Values from experiment

According to lab measurements, BaZrO3 (cubic perovskite, Pm-3m, 5 atoms per cell, powder, 300 K, X-ray diffraction) has a cell volume V of 73.67 Å³.
According to lab measurements, VO2 (P21/c, Z = 4, diffraction) has a cell volume V of 118 Å³.
According to lab measurements, SnSc3C (cubic antiperovskite, Pm-3m, Z = 1) has a cell volume V of 92.1 Å³.
According to lab measurements, Ba2CuH6O6 (P21/c, 30 atoms per cell, 298 K, diffraction) has a cell volume V of 325.4 Å³.
According to lab measurements, H5C2Cl (P21/c, Z = 4, 120 K, diffraction) has a cell volume V of 353.7 Å³.
In the laboratory, ZnSnO3 (ilmenite, R-3, hexagonal axes, Z = 6, powder X-ray diffraction) shows a cell volume V of 340.7 Å³.
According to lab measurements, Cd3H8C4S2N6O10 (P21/c, Z = 2, 296 K, diffraction) has a cell volume V of 761.8 Å³.
According to lab measurements, Sr2VO4 (I4/mmm, 14 atoms per cell, diffraction) has a cell volume V of 185 Å³.
According to lab measurements, Ce7O12 (ι, rhombohedral, R-3, hexagonal axes, Z = 3) has a cell volume V of 895.2 Å³.
In the laboratory, MnAlGe (tetragonal, P4/nmm, Z = 2, X-ray diffraction) shows a cell volume V of 90.86 Å³.
In the laboratory, Mn3Ir (Pm-3m, Z = 1) shows a cell volume V of 53.58 Å³.
According to lab measurements, Ce2Ni7 (Ce2Ni7 type, P63/mmc, 36 atoms per cell, powder) has a cell volume V of 514 Å³.
According to lab measurements, CrCdO4 (Cmcm, Z = 4, diffraction) has a cell volume V of 343 Å³.
According to lab measurements, Ni3B2O6 (Pnnm, Z = 2, diffraction) has a cell volume V of 199.6 Å³.
In the laboratory, Co2B (I4/mcm, 12 atoms per cell, diffraction) shows a cell volume V of 105.6 Å³.
In the laboratory, CeAgMg (P-62m, 9 atoms per cell) shows a cell volume V of 229.5 Å³.